Computed values

| Crystal | Space group | Method | Remark | ΔEf [eV/atom] | observed |
|---|---|---|---|---|---|
| SrUBr6 | C2/c, no. 15 | r2SCAN+rVV10 | - | -1.88 | - |
| Sr2PtBr | P2_1/m, no. 11 | r2SCAN+rVV10 | - | -1.38 | - |
| MgCdCl4 | C2/m, no. 12 | r2SCAN+rVV10 | - | -1.82 | - |
| Hf2(BO4)(AsO4) | I-4, no. 82 | DFT (r2SCAN) | - | -2.69 | - |
| Ho3Ir4Ge13 | Pm-3n, no. 223 | DFT (r2SCAN) | - | -0.51 | - |
| CsInBr2 | C2/c, no. 15 | rSCAN | doubtful: it includes the strain energy of another functional's geometry | -1.44 | - |
| Zr3Ta2Ga3 | P6_3/mcm, no. 193 | DFT (r2SCAN) | - | -0.54 | - |
| Nb3Mo5 | P4/mmm, no. 123 | DFT (r2SCAN) | - | -0.13 | - |
| defect chalcopyrite CdIn2Te4 | - | revPBE | - | -0.42 | - |
| V3CrPt12 | P4/mmm, no. 123 | DFT (r2SCAN) | - | -0.49 | - |
| Tb3Cu3Sb4 | I-43d | DFT (r2SCAN) | - | -0.86 | - |
| CaY3Bi4 | P2/c, no. 13 | r2SCAN+rVV10 | - | -1.06 | - |
| CaAu2Ga | Pnma | DFT (r2SCAN) | - | -0.68 | - |
| CePtSbH | P3m1, no. 156 | DFT (r2SCAN) | - | -1.01 | - |
| epsilon-VO(PO4) | Cc | DFT (r2SCAN) | - | -2.43 | VO(PO4) (phase not stated): formation enthalpy = -1658.5 kJ/mol (298 K) |
| Cu8AlGe | P21 | DFT (r2SCAN) | - | -0.06 | - |
| MgAl2TiO6 | R-3, no. 148 | r2SCAN+rVV10 | - | -3.30 | - |
| RaPb3O4 | P-62c | hybrid DFT (HSE06) | - | -1.44 | - |
| Sr2Pd12Cu5 | R-3m, no. 166 | DFT (r2SCAN) | - | -0.26 | - |
| TaNbPtCo3 | R3m, no. 160 | DFT (PBEsol) | - | -0.27 | - |
| YFeGe2 | Cmcm, no. 63 | DFT (PBEsol) | - | -0.55 | - |
| Hf6PtCd | F4_132, no. 210 | DFT (r2SCAN) | - | -0.28 | - |
| Sr2La4Sn3O2 | I4/mmm, no. 139 | vdW-DF-C09 | doubtful: it includes the strain energy of another functional's geometry | -1.60 | - |
| Ni3Rh8 | C2/m, no. 12 | DFT (r2SCAN) | - | 0.04 | - |
| Sr4PbTe3Se2 | Cm, no. 8 | DFT (PBEsol) | - | -1.57 | - |
| In5BP3Sb3 | P3m1, no. 156 | DFT (PBEsol) | - | 0.16 | - |
| Ca2Sn3Bi3 | P-62m | r2SCAN+rVV10 | - | -0.37 | - |
| Ti5Si4 | P4_12_12, no. 92 | DFT (r2SCAN) | - | -0.82 | formation enthalpy = -707 kJ/mol (direct reaction calorimetry) |
| La2Cu4Zn3In | P-4m2 | DFT (r2SCAN) | - | -0.27 | - |
| Lu2CuFeO5 | P31m, no. 157 | r2SCAN+U | - | -2.75 | - |
| Rb3Ag2NiCl9 | P-3m1, no. 164 | r2SCAN+U+rVV10 | - | -1.36 | - |
| Ti5Cu3Ga2 | P3m1, no. 156 | rev-vdW-DF2 | doubtful: it includes the strain energy of another functional's geometry | -0.04 | - |